Calculated properties

Crystal & Symmetry & Theory & Volume [Å³ per atom] & expt. \\
\hline
ordered AlP₀.₂₅As₀.₅Sb₀.₂₅ & Pmm2 & DFT (r2SCAN) & 23.7 & - \\
Rb₃AlBi₂ & Ibam & r2SCAN+rVV10 & 42.6 & - \\
Cs2Bi2O5 & P1 & r2SCAN+rVV10 & 21.9 & - \\
HfPt3B & Pm-3m & MACE-MPA-0 (machine-learned potential) & 15.6 & - \\
Ba₄SbI₂Cl₃ & Cm & PBEsol0+SOC & 42.5 & - \\
tetragonal γ-lithium metaaluminate & - & hybrid DFT (HSE06) & 10.4 & volume 10.43 Å³/atom (345 K, diffraction) \\
Li2SiO3 & Cmc21 & DFT (r2SCAN) & 9.8 & volume 9.83 Å³/atom (298 K, diffraction) \\
HfMoSe₃Te & P3m1 & r2SCAN+rVV10 & 23.9 & - \\